Calculated properties

At the r²SCAN level, KSbO₂ [C2/c] shows a net magnetic moment μ of 0.00 μ_B/atom.

According to r²SCAN, Na₃HSe₂ [R3c] has a mass density of 2.66 g/cm3, an E_compound − E_competing phases of 35 meV/atom and an atomization energy per atom of 2.72 eV atom⁻¹.

At the PBEsol level, Mg₃BaTe [P-6m2] shows a mass density of 3.50 g/cm3 and a density of states at the Fermi energy of 0.31 per eV per atom.

At the r²SCAN level, HfONH [Pnma] shows a calculated E_g of 2.96 eV.

According to LDA, calcite-type InBO₃ has a V/N of 10.1 Å^3/atom. Experimentally, it has a volume of 10.36 Å³/atom (296 K, diffraction).

According to r2SCAN+rVV10, SnCsBr₃ [I4/mcm] has a calculated E_g of 0.66 eV.

According to phonons alone in r2SCAN, at 300 K, Y₂B₂Cl [P6₃/mmc] has a r2SCAN electron mean free path at 300 K of 11.1 nm.

At the PBE level, In₅IrCa [P4/mmm] shows a calculated E_g of 0.00 eV.

According to PBEsol, NaTl-type GaLi ((001) plane strained biaxially by -1%) (remark: doubtful) has a density of electronic states g(E) within roughly 0.2 eV on either side of the Fermi level of 0.124 states/eV per atom, a direction-averaged Drude plasma frequency of 2.970 eV and an intraband plasma energy for polarisation parallel to the basal plane of 2.871 eV.

According to HSE06, TlCuAu2S2 [C2/m] has a calculated E_g of 1.45 eV.

At the r²SCAN level, a (110)-oriented surface of Y₂ON [P4/mmm] shows a surface energy γ of 1.15 J/m^2.

At the PBEsol level, Ba3SrSn3Si [Cm] shows a ΔE_f of -0.65 eV atom⁻¹.